Computed values

r2SCAN, of the electrons alone, at long wavelengths run on AcTlTe2 (space group P6_3/mmc) finished: birefringence = 0.081, refractive index = 2.750
r2SCAN+U run on manganese(II) oxide (space group P3) finished: computed least direct gap = 0.52 eV
DFT (PBEsol) run on TiTaN2 (space group P-3m1) finished: density = 10.53 g/cm³, mean distance to the nearest neighbour = 2.160 Å, lattice constant a = 2.904 Å, lattice constant c = 5.549 Å, mean distance from the Ti site to its 6 nearest neighbours = 2.144 Å
r2SCAN+rVV10 run on EuBa2O3 (space group Cmcm) finished: density = 7.06 g/cm³, energy above competing phases = 52 meV/atom, cohesive energy = 5.44 eV/atom, states at Fermi level = 0.27 per eV per atom
DFT (PBEsol) run on AlBaGeH (space group P3m1), external pressure of 8 GPa finished: lowest optical phonon at the zone centre (negative if imaginary) = 128.9 cm⁻¹
Boltzmann equation in PET-OMat, on a structure that the potential relaxed and DFT didn't run on cadmium uranate (space group Cmmm), temperature: 300 finished: mean lattice thermal conductivity at 300 K by the Boltzmann equation in a learned potential = 7.53 W/(m K), lattice thermal conductivity in its best direction at 300 K by the Boltzmann equation in a learned potential = 11.64 W/(m K), lattice thermal conductivity in its worst direction at 300 K by the Boltzmann equation in a learned potential = 4.11 W/(m K), ratio of the best direction's lattice thermal conductivity to the worst's at 300 K by the Boltzmann equation in a learned potential = 2.83, mean lattice thermal conductivity with one isotope of each element at 300 K by the Boltzmann equation in a learned potential = 7.56 W/(m K), mean width of the phonons, as a share of their frequency, at 300 K by the Boltzmann equation in a learned potential = 2.9 %
DFT (r2SCAN) run on Mo6Tl2Te3S3 (space group P-6) finished: density = 7.08 g/cm³, energy above competing phases = 11 meV/atom, cohesive energy = 4.34 eV/atom
SevenNet-l3i5 (machine-learned potential) run on PtHfSi (space group F-43m), under biaxial strain of -0.75% in the (111) plane finished: energy relative to the unstrained cell = 1.136 meV/atom, mean in-plane stress, positive in tension = -1.280 GPa
r2SCAN+U+rVV10 run on LiMnPO4·6H2O (space group R3) (remark: the magnetic order is undecided) finished: largest atomic moment = 4.30 μB, magnetisation = 0.00 T, lead of parallel spins over the best other order = 0.0 meV per magnetic atom
HSE06+D3 run on bismuth tellurobromide (space group P3m1) finished: formation energy = -0.50 eV/atom; vs expt.: formation enthalpy -127.2 kJ/mol, or -0.4394 eV/atom (298 K, from decomposition vapour pressure data)
PET-OMat-S+D3(BJ) (machine-learned potential) run on Mo2S3Se (space group Pm), sheet, 1 layer finished: cleavage energy = 0.51 J/m2
r2SCAN+rVV10 run on FeSBr (space group Pmn21) finished: volume = 24.8 Å³/atom